LiCa (P4/mmm) by DFT-PBEsol -> average volume per atom 31 Å³ per atom
FeLiF<sub>4</sub> (I4<sub>1</sub>md) by r2SCAN+U -> average volume per atom 11 Å³ per atom
Fe2RhPd (I4/mmm) by DFT-r2SCAN -> average volume per atom 14 Å³ per atom
Ta4SiP (P4/mcc) by DFT-r2SCAN -> average volume per atom 16 Å³ per atom
ThBiLa<sub>2</sub>O<sub>4</sub> (P4/mmm) by DFT-r2SCAN -> average volume per atom 20 Å³ per atom
MgRbBO<sub>3</sub> (P2<sub>1</sub>3) by DFT-r2SCAN -> average volume per atom 14 Å³ per atom
CuAl (Pmmn) by PBE+rVV10L -> average volume per atom 14 Å³ per atom [experimental value: CuAl (C2/m): volume 14.03 Å³/atom (diffraction)]
ThSiTe (P4/nmm) by r2SCAN+rVV10 -> average volume per atom 27 Å³ per atom
CsInSnCl6 (P21/c) by HSEsol -> average volume per atom 30 Å³ per atom
ZnLa (Pm-3m), P = 2 GPa by DFT (LDA) -> average volume per atom 23 Å³ per atom [experimental value: ZnLa (Pm-3m) at ambient pressure: volume 26.37 Å³/atom (diffraction)]
TiNbMoRu (F-43m) by DFT-r2SCAN -> average volume per atom 16 Å³ per atom
NbRuPb<sub>2</sub>O<sub>6</sub> (P4/mmm), biaxial ε<sub>∥</sub> = -1%, (001) plane by MACE-MPA-0 (machine-learned potential) -> average volume per atom 13 Å³ per atom
HgCuBiS<sub>3</sub> (R3m) by r2SCAN+rVV10 -> average volume per atom 23 Å³ per atom
monoclinic titanium(II) oxide by DFT-PBE -> average volume per atom 11 Å³ per atom [experimental value: volume 10.80 Å³/atom (diffraction)]
ZnSrOSe (P6<sub>3</sub>mc) by r2SCANh -> average volume per atom 21 Å³ per atom
AlCu<sub>2</sub>Nb (Fm-3m) by PET-OMAD-S (machine-learned potential) -> average volume per atom 14 Å³ per atom
antifluorite dilithium selenide (Fm-3m), biaxial ε<sub>∥</sub> = +1%, (111) plane by DFT-PBEsol -> average volume per atom 18 Å³ per atom [experimental value: unstrained Li2Se (Fm-3m): volume 18.05 Å³/atom (diffraction)]
VF<sub>4</sub> (vanadium(IV) fluoride) (I4/mmm) by r2SCAN+U+rVV10 -> average volume per atom 12 Å³ per atom [experimental value: VF4 (P21/c): volume 12.83 Å³/atom (diffraction)]
KCuMnO3 (C2/c) by DFT-r2SCAN -> average volume per atom 14 Å³ per atom
ScO<sub>2</sub>H<sub>2</sub>Br (P6<sub>3</sub>/mmc) by r2SCAN+rVV10 -> average volume per atom 12 Å³ per atom
zincblende Si<sub>0.5</sub>Ge<sub>0.5</sub>, P = 2 GPa by GFN1-xTB (tight binding) -> average volume per atom 23 Å³ per atom
Ag<sub>2</sub>YLiP<sub>2</sub> (P-3m1) by r2SCAN+rVV10 -> average volume per atom 17 Å³ per atom
ZrPdSe<sub>2</sub>S<sub>2</sub> (R-3m) by r2SCAN+rVV10 -> average volume per atom 23 Å³ per atom
tetragonal yttrium dicarbide (I4/mmm), P = 12 GPa by DFT-PBE -> average volume per atom 13 Å³ per atom [experimental value: YC2 (I4/mmm) at ambient pressure: volume 13.95 Å³/atom (diffraction)]